Simulation summary

MgHg3SeSTe2 (Cm) was studied in MACE-MPA-0 (machine-learned potential) (remark: without LO-TO splitting), where its top optical phonon equals 262 cm⁻¹. Ba2Mg3GaGe4 (P-4m2) was studied in r²SCAN, where its unscreened plasma energy of free electrons equals 4.38 eV, its least unscreened plasma energy over polarisations equals 0.47 eV, its lowest plasmon equals 11.95 eV, its sunlight absorbed by an opaque piece equals 47 %, its daylight through a 10 nm film equals 23 % and its width of hyperbolic range equals 0.75 eV. FeCo4Pd3Pt3Cu (Pm) was studied in MACE-MPA-0 (machine-learned potential), where its transverse speed of sound in a polycrystal equals 2.594 km/s and its elastic Debye temperature equals 361.4 K. V3CrAl (C2/m) was studied in r²SCAN, where its elastic constant (C46) equals 2.3 GPa. FeF3 (iron trifluoride) (C2/m) was studied in r2SCAN+U+rVV10, where its hole density of states mass equals 19 m_e, its effective density of valence states at 300 K equals 2.1e+21 per cm³ and its distance to the next valence band of its spin equals 0.01 eV. Li18Ta17ReO36 (Cm) was studied in r²SCAN, where its volume equals 9.5 Å³ per atom. Li5NIBr (Imm2) was studied in r²SCAN, where its electron mass (along b) equals 0.35 m_e, its electron mass (along a) equals 0.37 m_e and its electron mass (along c) equals 0.39 m_e. Va(Nb)⁰ (site 1 of 3) in Nb3Mo3Al2C4 (P3m1) (48-atom supercell, elemental reference states) was studied in r²SCAN (remark: doubtful: the cells may differ in a second way, such as a distortion that only some of them made, so their differences needn't come from the stated change), where its defect formation energy equals 3.35 eV. YbClF (P4/nmm) (temp. 600 K) was studied in r²SCAN, where its median free path (heat carriers) equals 5.1 nm, its median speed (heat carriers) equals 2.0 km/s and its median lifetime (heat carriers) equals 2.8 ps. ScTe (P63/mmc) (+0.8% biaxial strain in the (0001) plane) was studied in r2SCAN+SOC, where its volume equals 25.6 Å³ per atom. Experimentally, unstrained ScTe (P63/mmc) has a volume of 24.71 Å³/atom (293 K, diffraction). Ti4WIn3 (P4/mmm) was studied in PET-OMat-S (machine-learned potential), where its bulk modulus equals 103 GPa. Sr2LaPtO6 (P2_1/c) was studied in r²SCAN, where its nearest neighbours (Pt–O) equals 1.97 Å, its nearest neighbours (La–O) equals 2.33 Å and its nearest neighbours (Sr–O) equals 2.54 Å. Within LDA, C4H12Sb10S8 (P-1) (2 GPa) is found to have a computed band gap of 0.66 eV. Within r²SCAN, ScZrPd2 (Fm-3m) is found to have a mean Bader charge (Sc) of 1.60 e, a mean Bader charge (Zr) of 1.57 e and a mean Bader charge (Pd) of -1.58 e. Cr5Co11Ga8 (P-42m) (double counting: fixed, kelvin: 600) was studied in PBEsol+DMFT at 600 K with a fixed double counting, where its magnetic ions' share of the states at the poorer edge of the gap by DMFT, taken as 0 if there is no gap or a wide band sets it equals 0.00 %. Within r²SCAN, La18Co28In3 (I4/mmm) is found to have a states at the Fermi level of 0.61 per eV per atom. Within HSE06, Va(Ba)⁰ in Ba2Ga3Sn5 (P-4m2) (30-atom simulation cell) is found to have a density of states within about 0.4 eV of the Fermi level of 0.351 states/eV per atom. Within r²SCAN, Y2MgZn4 (C2/m) is found to have an elastic constant (C11) of 112 GPa, an elastic constant (C12) of 44.3 GPa, an elastic constant (C13) of 42.9 GPa, an elastic constant (C22) of 136 GPa, an elastic constant (C23) of 40.0 GPa and an elastic constant (C33) of 117 GPa. Pd5AuAs (P4/mmm) was studied in r²SCAN, where its field gradient Vzz (As) equals 2.13 ×10²¹ V/m², its field gradient's asymmetry (As) equals 0.00, its quadrupole coupling size (As) equals 16.1 MHz and its highest NQR line (As) equals 8.03 MHz. Within r2SCAN+U, K2Mn(SeO3)2 (R-3m) (temp. 300 K) is found to have a lattice thermal conductivity of 1.4 W/(m K), an isotopically pure lattice thermal conductivity of 1.4 W/(m K), a lattice thermal conductivity in 100 nm grains of 1.3 W/(m K), a lattice thermal diffusivity of 0.65 mm²/s, an isochoric heat capacity of 2.17 MJ/(m³ K) and a heat capacity weighted anharmonic linewidth percent of frequency of 6.5. Within r2SCAN+rVV10, Sr2RhPd3Bi4 (P-4m2) is found to have an interband ε2 (3 eV) of 7.7 and an interband ε2 (5 eV) of 7.9. Within r²SCAN, Ba7PtAu4 (Cm) is found to have a states at Fermi level with spin-orbit coupling of 0.64 per eV per atom. Within r²SCAN, Zr2WMn3 (R-3m) is found to have a field gradient Vzz (Zr) of 1.19 ×10²¹ V/m², a field gradient's asymmetry (Zr) of 0.00, a quadrupole coupling size (Zr) of 5.06 MHz, a highest NQR line (Zr) of 1.52 MHz, a field gradient Vzz (W) of 6.68 ×10²¹ V/m² and a field gradient's asymmetry (W) of 0.00. Within r2SCAN+rVV10, eulytite (bismuth orthosilicate) is found to have a computed band gap of 4.55 eV. When it is measured, the optical gap is 4.35 eV (single crystal, transmission cut-off wavelength).